Task: estimate the r2SCAN result for CaMgU₂O₈ (C2/m).
Answer: net magnetization 0.0 μB/atom

Task: estimate the r²SCAN+rVV10, from the Fermi surface result for Zr₃Te₂ (I4/mmm).
Answer: average unscreened plasma frequency 2.98 eV

Task: estimate the r²SCAN+D4 result for BiAsO4 (P21/m).
Answer: volume per atom 15 Å^3/atom
Experimentally, BiAsO4 (P21/c) has a volume of 13.35 Å³/atom (diffraction).

Q: What does HSEsol give for zinc-blende cadmium(II) selenide (F4̄3m) (+1% biaxial strain parallel to (001))?
A: The calculated Eg is 1.4 eV.
Experiment gives unstrained CdSe (zincblende, F-43m) a band gap of 1.7 eV (300 K).

Q: What does r2SCAN give for HfMnIr₂ (P4/mmm)?
A: The largest atomic magnetic moment is 3.88 Bohr magnetons, the magnetization is 0.00 T, the magnitude of the spin polarisation P at the Fermi energy is 0.0 % and the energy of the lowest non-ferromagnetic order relative to the ferromagnetic state is -111 meV per magnetic atom.

Q: What does r2SCAN give for RuOsIr₂ (R3̄)?
A: The formation energy from the elements is 0.0 eV atom⁻¹.

Q: What does r2SCAN give for PaRh₃Be (Pm3̄m)?
A: The theoretical density is 12.11 g/cm³, the energy of cohesion is 6.06 eV atom⁻¹ and the N(EF) is 0.17 per eV per atom.

Q: What does r²SCAN+rVV10 give for stannite CuZn2InS4 (I-42m)?
A: The theoretical density is 4.51 g/cm³, the formation energy with respect to competing phases is 5 meV/atom and the energy of cohesion is 3.60 eV atom⁻¹.

Task: estimate the r2SCAN result for CdSnF₆ (R3̄).
Answer: κL along the highest-κ direction at room temperature (r2SCAN, BTE) 2.98 W m⁻¹ K⁻¹, cutoff MFP giving half of the total lattice thermal conductivity at room temperature by the BTE with the r2SCAN meta-GGA 11.1 nm, Tr(κL)/3 of the isotopically pure material at room temperature (BTE, r2SCAN functional) 2.45 W m⁻¹ K⁻¹ and 4-phonon to total scattering rate ratio for heat-carrying modes (phonon BTE, r2SCAN, 300 K) 25 %

Q: What does PBEsol give for cristobalite-type boron arsenate?
A: The lowest zone-centre optic mode frequency (negative when imaginary) is 205.5 cm⁻¹.

Q: What does r²SCAN0 give for double perovskite Cs₂KTbCl₆?
A: The volume per atom is 35 Å^3/atom.

Q: What does HSE06 give for Na₂CuAs (Cmcm)?
A: The formation energy from the elements is -0.4 eV atom⁻¹.

Q: What does r2SCAN give for Mg₂Mn₂NiAs₃ (P6₃/mmc)?
A: The formation energy from the elements is -0.5 eV atom⁻¹.

Q: What does r²SCAN+rVV10 give for CsMn₂P₂ (I4/mmm)?
A: The theoretical density is 4.28 g/cm³, the formation energy with respect to competing phases is -26 meV/atom, the energy of cohesion is 3.64 eV atom⁻¹ and the N(EF) is 0.71 per eV per atom.

Task: estimate the r²SCAN+rVV10 result for RaPb2As2 (R-3m).
Answer: theoretical density 8.04 g/cm³, formation energy with respect to competing phases -87 meV/atom and energy of cohesion 3.43 eV atom⁻¹

Task: estimate the r²SCAN+rVV10 result for BaAg₂Te₂ (Pnma).
Answer: theoretical density 6.81 g/cm³, formation energy with respect to competing phases -23 meV/atom and energy of cohesion 3.63 eV atom⁻¹

Task: estimate the B3LYP result for Y2GeMoS8 (I-4m2) (-3% biaxial strain in the (001) plane).
Answer: calculated min. direct gap 2.005 eV

Task: estimate the PBEsol result for TiMoN (R3m).
Answer: compression modulus 245 GPa

Q: What does r2SCAN give for Li₂B₂Se₅ (Cmcm) (temperature: 300)?
A: The 4-phonon to total scattering rate ratio for heat-carrying modes (phonon BTE, r2SCAN, 300 K) is 15 % and the cutoff MFP giving half of the total lattice thermal conductivity at room temperature by the BTE with the r2SCAN meta-GGA is 19.5 nm.

Q: What does r²SCAN+rVV10 give for AgTi₂Si₂N₅ (P3̄m1)?
A: The theoretical density is 4.84 g/cm³, the energy of cohesion is 5.98 eV atom⁻¹ and the N(EF) is 0.16 per eV per atom.

Q: What does r2SCAN give for cubic perovskite barium zirconium oxide?
A: The self-trapping energy of the hole polaron is 0.36 eV and the self-trapped hole (STH) level above Ev is 1.35 eV.

Task: estimate the AM05 result for In10GaPb (C2).
Answer: formation energy from the elements 0.0 eV atom⁻¹

Task: estimate the rev-vdW-DF2 result for Y₂MgCBr₄ (P3̄m1).
Answer: volume per atom 25 Å^3/atom

Task: estimate the PBE result for RbTaN2 (R-3m).
Answer: volume per atom 15 Å^3/atom